Computed values

compound	symmetry	system	functional	remark	result	lab value
AlGa$_{3}$Zn	#2	-	DFT-r2SCAN	-	enthalpy of formation 0.10 eV atom⁻¹	-
Ga$_{3}$PTe$_{3}$	#8	-	r2SCAN+SOC	The undoped crystal's own electrons and holes change the coefficient by 10 μV/K or more up to 10¹⁹ per cm³ at 300 K, up to 10²⁰ at 600 K and up to 10²⁰ at 900 K, and the second set's often at heavier doping and lower temperature too. Those values, of which some even have their sign reversed, hang on the gap, and on giving electrons and holes the same relaxation time. r2SCAN usually makes a gap too narrow. HSE06 gives these bands a gap of 0.38 eV	Seebeck coefficient α without doping (third most conductive axis, T = 300 K) -201 μV K⁻¹; Seebeck coefficient α without doping (third most conductive axis, T = 600 K) -234 μV K⁻¹; Seebeck coefficient α without doping (third most conductive axis, T = 900 K) -224 μV K⁻¹	-
NbBO$_{4}$	#82	-	DFT-r2SCAN	-	volume per atom 17.7 A^3/atom	NbBO4 (I41/amd): volume 8.81 Å³/atom (diffraction)
(110) Rh$_{2}$TeO$_{6}$ surface	#136	-	r2SCAN+U	-	work function 6.21 eV	-
TlHgCsCl$_{6}$	#149	+3% [11$\bar{2}$0] uniaxial strain	AM05	-	conduction-band effective mass 0.89 mₑ	-
AgAu4Zn5	P4/mmm	-	DFT-r2SCAN	-	bare Drude plasma energy 8.83 eV; lowest principal unscreened plasma frequency 8.53 eV; first (lowest) plasmon energy 11.48 eV; −ε′/ε″ (633 nm) 1.2; absorptance averaged over the solar spectrum in the opaque limit 18 %; luminous transmittance of a 10 nm thick film 31 %	-
lanthanum dititanate	#4	-	DFT-r2SCAN	-	high-frequency edge of the phonon DOS 830 cm⁻¹; highest LO phonon frequency at Γ 823 cm⁻¹; first moment of the normalized phonon density of states 340 cm⁻¹; Debye temperature from the mean lattice vibrational frequency 651 K; maximum phonon gap 25 cm⁻¹; vibrational zero-point energy 63.1 meV/atom	-
Sn(NH3)2F4	P21/c	-	r2SCAN+rVV10	-	mean net atomic charge of Sn from Bader analysis 2.68 e; mean net atomic charge of N from Bader analysis -1.24 e; mean net atomic charge of H from Bader analysis 0.48 e; mean net atomic charge of F from Bader analysis -0.78 e	-
NbCs$_{3}$Te$_{2}$S$_{2}$	#42	-	r2SCAN+rVV10	-	electron DOS mass m$_{de}$ 1.2 mₑ; conduction band effective density of states N$_{c}$ at 300 K 3.3e+19 cm⁻³; energy difference between the first and second conduction bands 0.16 eV; m$_{h}$* 1.8 mₑ; m$_{h}$* (DOS) 3.9 mₑ; effective density of states in the valence band at 300 K 1.9e+20 cm⁻³	-
Y2AgGa	P4/mmm	-	DFT-r2SCAN	-	phonon-limited basal-plane resistivity at 300 K 30.78 μΩ-cm; phonon-induced electrical resistivity in the c direction at 300 K 31.87 μΩ-cm; λ 0.353; conduction-electron mean free path at 300 K 5.729 nm	-
Au$_{2}$N$_{2}$C$_{2}$SO	#6	ε$_{biax}$ = +3% in the (001) plane	r2SCAN+D3(BJ)	-	lowest ω$_{opt}$(Γ) (< 0 if imaginary) 44.21 cm⁻¹	-
In$_{3}$AuPt	#10	1/1 SL	WC	-	electronic density of states near the Fermi level (within about 0.4 eV) 0.322 states/eV per atom	-
AuRhHf$_{4}$	#123	-	DFT-r2SCAN	-	Re ε$_{r}$ at 633 nm wavelength 2.3; imaginary relative permittivity (2nk) at 633 nm 22	-
chalcopyrite zinc germanium phosphide	#122	hole carriers	r2SCAN+SOC	-	maximum power factor per unit relaxation time (PF/τ) at 300 K 15 ×10¹⁰ W/(m K² s); maximum power factor per unit relaxation time (PF/τ) at 600 K 43 ×10¹⁰ W/(m K² s); maximum power factor per unit relaxation time (PF/τ) at 900 K 76 ×10¹⁰ W/(m K² s)	-
monolayer MoSSe (Se side down) on Mo(100)	-	-	r2SCAN+rVV10	the sheet didn't stay whole	unrelaxed work of separation W$_{sep}$ 2.38 J m⁻²; interlayer distance 2.26 Å; WF of the contact 3.91 eV; vacuum-level shift ΔE$_{vac}$ upon sheet adsorption 1.29 eV	-
Im-3m Nb(110) on Pnma TaVO5(100)	-	-	r2SCAN+rVV10	-	shortest nearest-neighbour distance across the interface 2.05 Å; interface dipole potential -1.39 eV	-